First-principles data

At the r²SCAN+rVV10 level, Cs2Li2SnI6 (C2/m, monoclinic) shows a Vzz(Cs) of -1.59 ×10²¹ V/m², an asymmetry parameter η of the Cs EFG tensor of 0.40, a magnitude of CQ(Cs) of 0.132 MHz, a frequency of the uppermost Cs NQR line of 0.028 MHz, a Vzz(Li) of 0.21 ×10²¹ V/m² and an asymmetry parameter η of the Li EFG tensor of 0.01.

According to r²SCAN+rVV10, amorphous Zn76Hf24 oxide (remark: a learned potential made the glass) has a Cahill-Pohl lower limit to the thermal conductivity at room temperature of 0.88 W m⁻¹ K⁻¹, a glass-limit thermal conductivity from Cahill's formula for T ≫ ΘD of 0.97 W m⁻¹ K⁻¹, a longitudinal elastic wave speed of 4.75 km/s and a transverse elastic wave velocity of 2.32 km/s.

According to r2SCAN, rock-salt MgSe has a rate of change of the band gap with pressure of 26.4 meV/GPa, a calculated bandgap volume deformation potential αV of -1.75 eV, a calculated volume deformation potential of the minimum direct band gap of -7.14 eV and an inverse volume compressibility of 66.2 GPa. As measured, it has a bulk modulus of 62.8 GPa (powder, energy-dispersive X-ray diffraction under pressure).

At the r2SCAN level, ordered Sr0.5Ca0.5Ag5 (Pmmm, orthorhombic) shows an ε″ (interband, 0.5 eV) of 25, an ε″ (interband, 0.75 eV) of 18, an ε″ (interband, 1 eV) of 19, an ε″ (interband, 1.25 eV) of 18, an ε″ (interband, 1.5 eV) of 15 and an ε″ (interband, 2 eV) of 5.0.

At the r²SCAN+rVV10 level, Fm-3m ThO2(110) covered by Fd-3m MgAl2O4(100), lattice match 2 shows a smallest cross-interface atomic separation of 1.77 Å.

At the r2SCAN level, ScTi5Ir6 (Immm) shows a mean Bader effective charge QB of Sc of 1.57 e, a mean Bader effective charge QB of Ti of 1.55 e and a mean Bader effective charge QB of Ir of -1.55 e.

According to PBEsol, In2Si2O7 (P2_1/c, monoclinic) has an E_form of -2.31 eV atom⁻¹.

At the r²SCAN+U level, LaMnGeO5 (P-1) shows a Vzz(La) of 14.7 ×10²¹ V/m², an asymmetry parameter η of the La EFG tensor of 0.69, a magnitude of CQ(La) of 73.0 MHz, a frequency of the uppermost La NQR line of 14.8 MHz, a Vzz(Ge) of 3.97 ×10²¹ V/m² and an asymmetry parameter η of the Ge EFG tensor of 0.92.